Computed values

Compound & Symmetry & Case & measured & Functional & Remark & Result \\
\hline
Ge2STe & R3m & (0001) in-plane biaxial strain of +1.5%, no out-of-plane cell relaxation & - & rev-vdW-DF2 & - & mean nearest-neighbour distance 2.727 Å; shortest S–neighbor distance in the first coordination shell 2.624 Å; d_max from S to its first coordination shell 2.624 Å \\
Zr2CN & P4/mmm & - & - & r2SCAN+rVV10 & - & volume 12.5 A^3/atom \\
YSiH & Cmcm & - & - & DFT-r2SCAN & - & phonon-limited resistivity at 300 K along the most conductive direction (r2SCAN) 11.70 μΩ·cm; resistivity anisotropy ρ_max/ρ_min (r2SCAN) 2.52; phonon-limited resistivity at 77 K from the Ziman formula (r2SCAN) 2.23 μΩ·cm; temperature coefficient of the phonon-limited resistivity at 300 K in r2SCAN 0.434 % per K; Drude relaxation time at 300 K (r2SCAN) 21.9 fs; plasma energy ħω_p (r2SCAN) 3.48 eV \\
tantalum metal (Ta) & Fd-3m & - & Ta (P-421m): volume 18.44 Å³/atom (295 K, diffraction) & DFT-PBE & - & volume 18.9 A^3/atom \\
Zr2PTe2 & P-3m1 & - & - & r2SCAN+rVV10 & - & mass density 6.09 g cm⁻³; decomposition energy (negative if stable) 5 meV atom⁻¹; cohesive energy of the solid 5.39 eV per atom; N(E_F) 0.33 per eV per atom \\
MnFeRh2 & Fm-3m & - & - & DFT-r2SCAN & - & K_0 201 GPa \\
LiOsMoO6 & P-42_1m & - & - & DFT-r2SCAN & - & net magnetization 0.00 μB/atom \\
In3P2As & P3m1 & - & - & DFT (LDA) & - & volume 25.8 A^3/atom \\
YAuCl6 & P1 & NM calculation & - & r2SCAN+D4 & - & calculated E_g^dir 1.80 eV \\
frankdicksonite (barium fluoride) & - & -1.5% [110] uniaxial strain & - & DFT (LDA) & doubtful & orientationally averaged effective hole mass (harmonic average) 3.209 mₑ \\
Nb2Ni3S8 & Pbam & - & - & r2SCAN with independent particles and HSE06's gap & - & photovoltaic efficiency limit for an absorber thickness of 100 nm 20.5 % \\
SnAs2Se4 & R-3m & - & - & r2SCAN+rVV10 & - & mass density 5.79 g cm⁻³; decomposition energy (negative if stable) 80 meV atom⁻¹; cohesive energy of the solid 3.09 eV per atom \\